First-principles data

With r²SCAN+rVV10, we obtain for MnSbS2Br (C2/m) an energy of formation of -0.78 eV/atom.
Calculations on La5Si3 (I4/mcm) with optB86b-vdW yield an energy of formation of -0.63 eV/atom.
With HSEsol, we obtain for In15AlTe8Se16 (Cm) an energy of formation of -0.58 eV/atom.
Calculations on MnPb3S2Te2 (R-3m) with DFT (PBEsol) yield an energy of formation of -0.32 eV/atom.
With DFT (PBEsol), we obtain for Sc2TiN3 (I4/mmm) an energy of formation of -2.02 eV/atom.
With DFT (r2SCAN), we obtain for Zr3O3N2 (Cmcm) an energy of formation of -2.90 eV/atom.
With vdW-DF3-opt2, we obtain for SrZn2In (F-43m) an energy of formation of -0.12 eV/atom.
With rev-vdW-DF2, we obtain for ZrAuGe (P-6m2) an energy of formation of -0.54 eV/atom.
With DFT (r2SCAN), we obtain for SrPdCuZn2 (Imm2) an energy of formation of -0.31 eV/atom.
Calculations on Pb2Si (P3m1) with SCAN (remark: doubtful: it includes the strain energy of another functional's geometry) yield an energy of formation of 0.32 eV/atom.
Calculations on LaMnPb (P4/nmm) with SevenNet-0 (machine-learned potential) (remark: not the ground state) yield an energy of formation of -0.20 eV/atom.
As measured, WO2 (P21/c) has a formation enthalpy of -2.03 eV/atom. With hybrid DFT (HSE06), we obtain for tungsten dioxide (WO2) (I41/amd) (remark: doubtful: it includes the strain energy of another functional's geometry) an energy of formation of -1.66 eV/atom.
With DFT (r2SCAN), we obtain for LaAuAl4 (Cmcm) an energy of formation of -0.51 eV/atom.
With r²SCAN+rVV10, we obtain for MoMnNi6 (P-6m2) (remark: doubtful: it includes the strain energy of another functional's geometry) an energy of formation of -0.08 eV/atom.
Experimentally, LiNbO3 (R3c) has a formation enthalpy of -1342 kJ/mol (rhombohedral, powder, 298 K, oxide melt solution calorimetry with thermochemical cycle). Calculations on ferroelectric lithium niobate (R3c) with r²SCAN0 yield an energy of formation of -2.83 eV/atom.
Measurements on Na2UO4 (α, Pbam) find a formation enthalpy of -452.5 kcal/mol (298 K). With r²SCAN+rVV10, we obtain for sodium monouranate (Na2UO4) (P2/m) an energy of formation of -2.79 eV/atom.